Computed values

According to r2SCAN meta-GGA, IrRh₂Zr in P4/mmm, #123 has a volume per atom of 15 Å3/atom. According to optB86b-vdW, NH4Cl in P-43m has a volume per atom of 9 Å3/atom. According to r2SCAN meta-GGA, F₈KTc in P4/nmm, #129 has a volume per atom of 13 Å3/atom. At the r2SCAN meta-GGA level, AuC₄Nb₈Sn₃ in Imm2, #44 (under 3 GPa pressure) shows a volume per atom of 15 Å3/atom. According to r2SCAN meta-GGA, LiLuSn in P6₃mc, #186 has a volume per atom of 22 Å3/atom. At the HSE06 hybrid DFT level, Ta2Nb7 in C2/m (at 2 GPa) shows a volume per atom of 18 Å3/atom. At the r2SCAN meta-GGA level, BeSeO₃·H₂O in P2₁2₁2₁, #19 shows a volume per atom of 10 Å3/atom. At the PET-OMAD-S (machine-learned potential) level, CoPdN3 in R3c shows a volume per atom of 9 Å3/atom. According to r2SCAN meta-GGA, ordered Hf₀.₅Zr₀.₅Mn₂ in P6₃mc, #186 has a volume per atom of 16 Å3/atom. According to revPBE, 1:2 ordered perovskite barium magnesium tantalate has a volume per atom of 14 Å3/atom. Experiment gives Ba3MgTa2O9 (P-3m1) a volume of 13.65 Å³/atom (diffraction). According to rev-vdW-DF2, InSbSeTe₂ in R3m, #160 has a volume per atom of 30 Å3/atom. According to r2SCAN+U, Co2Ti3P6TeO24 in R3 has a volume per atom of 12 Å3/atom.